DFT results

InAgYSr in F4̄3m, cubic
functional: r²SCAN
V/N: 28.1 Å³ per atom

Al₂In₄Zr₈NaN₄ in Pmm2, orthorhombic
functional: PBEsol
V/N: 18.9 Å³ per atom

Sr₂CuPBi in P2₁/m, monoclinic
functional: MACE-MPA-0 (machine-learned potential)
V/N: 30.6 Å³ per atom

MgBeZn2S4 in P3m1
functional: r²SCAN
V/N: 19.1 Å³ per atom

BaCuF4 in I4/mcm
functional: r²SCAN+U
V/N: 16.4 Å³ per atom
observed: BaCuF4 (Cmc21): volume = 14.46 Å³/atom (diffraction)

C₇H₃Br₂N in C2/m, monoclinic
functional: r²SCAN+rVV10
V/N: 14.0 Å³ per atom

Be₂(PO₄)(OH)·2H₂O in P2₁/c, monoclinic
functional: r²SCAN+rVV10
V/N: 8.9 Å³ per atom

LiCoMnO4 in Imma
functional: r²SCAN
V/N: 9.2 Å³ per atom

CuCo₃ in R3̄m, rhombohedral
functional: r²SCAN
V/N: 11.0 Å³ per atom

MgZnSeS in P3m1
functional: r²SCAN
V/N: 22.8 Å³ per atom

BaRb₂O₂ in Pbcn, orthorhombic
functional: r²SCAN
V/N: 25.6 Å³ per atom

AgK₂SbO₄ in I4̄, tetragonal, -2% biaxial strain in the (001) plane
functional: r²SCAN+SOC
V/N: 18.1 Å³ per atom